First-principles data

According to r2SCAN, NaO6SbTe [P2_1, no. 4] has an average volume per atom of 12 Å3/atom. According to r2SCAN+rVV10, Cs3As11 [C2] has an average volume per atom of 37 Å3/atom. In experiments on Cs3As11 (C2/c), the volume is 34.78 Å³/atom (diffraction). At the PET-OMAD-S (machine-learned potential) level, In3Nb [Fm-3m, no. 225] (remark: doubtful: the cell and its end members may not have kept one structure) shows a mixing energy relative to Nb and In in the Im-3m structure of 478.2 meV per atom. According to PBE, a sheet of Sn2SSe has an IP of 4.3 eV. According to r2SCAN, Na3O14V5 [P31m, no. 157] has a density of 2.96 g/cm^3, an energy above the lowest-energy combination of other phases of 51 meV per atom and a cohesive energy Ec of 5.47 eV per atom. At the r2SCAN level, Al2AsSb [P-4m2, no. 115] (at 3 GPa) shows a hole effective mass (harmonic mean over directions) of 0.236 m0. At the r2SCAN level, YCo3Ni2 [Cmmm] shows a ΔEf of -0.1 eV per atom. According to r2SCAN, half-Heusler BiLiMg [F-43m, no. 216] has an average volume per atom of 26 Å3/atom. According to HSE06, NaInI4 (sodium tetraiodoindate) [Pmn2_1, no. 31] has a computed direct gap Eg^dir of 3.16 eV. According to rev-vdW-DF2, a two-dimensional crystal of Sb2SeTe2 [R3m, no. 160] (3 layers) has a cleavage energy of 0.4 J m-2. At the a learned potential, quasi-harmonic to first order, on a structure that the potential relaxed and DFT didn't level, CdTb2Tl3 [P3m1, no. 156] shows an αL (directional avg., 300 K, ML potential) of 17.2 ×10⁻⁶ K⁻¹, a Grüneisen γ (300 K, ML potential) of 2.07, a constant-volume temperature derivative of pressure at 300 K from a machine-learned force field of 3.35 MPa/K, an axial thermal expansivity along a at T = 300 K using a machine-learned force field of 15.1 ×10⁻⁶ K⁻¹, a linear thermal expansivity parallel to b at T = 300 K (machine-learned force field) of 15.1 ×10⁻⁶ K⁻¹ and an αc (300 K, MLIP) of 21.5 ×10⁻⁶ K⁻¹. At the r2SCAN level, CsSr2ReO6 [Pc] shows a density of 6.23 g/cm^3, an energy above the lowest-energy combination of other phases of 61 meV per atom and a cohesive energy Ec of 5.32 eV per atom. At the HSE06 level, PbFCl-type lead fluoride iodide shows a computed band gap Eg of 2.9 eV. At the r2SCAN level, GeSc2 [P6_3/mmc, no. 194] shows a ΔEf of -0.7 eV per atom. According to r2SCAN+U, KMnO4V [R3c, no. 161] has a density of 2.83 g/cm^3. According to r2SCAN+rVV10, AsBaNa [F-43m, no. 216] has an average volume per atom of 34 Å3/atom. At the r2SCAN level, AsF2Li5 [P4/nmm, no. 129] shows a net spin moment of 0.0 Bohr magnetons per atom. According to EAM (force field), AgZr2 [I4/mmm, no. 139] (-0.75% biaxial strain in the (001) plane) (remark: doubtful: it relaxed to a cell whose proportions differ from the given one's by over 8%) has a lowest zone-center optical phonon frequency (negative if imaginary) of 141.2 1/cm. According to r2SCAN+rVV10, H4NiZr [I4_1/a, no. 88] has a density of 5.43 g/cm^3, a cohesive energy Ec of 3.62 eV per atom and a total density of states (TDOS) at EF of 0.063 per eV per atom. According to PBE, Na3Gd3Mg2S8 [C2/m] has an average volume per atom of 22 Å3/atom. According to r2SCAN, Ta5VIrAu [Pmm2] has a shear modulus G of 110 GPa and a Young's modulus of 285 GPa. At the RPBE level, CuNiRu [P3m1, no. 156] (remark: doubtful: it includes the strain energy of another functional's geometry) shows a ΔEf of 0.2 eV per atom. At the r2SCAN+rVV10 level, CTe2Zr2 [P-3m1, no. 164] shows a total solar absorptance of a smooth, flat surface of 52 %, a Q_LSP (−ε′/ε″) at 633 nm of 0.00 and a reflectance R at λ = 633 nm of 43 %. At the HSE06 level, F6InLu [Fm-3m, no. 225] shows a computed band gap Eg of 8.0 eV.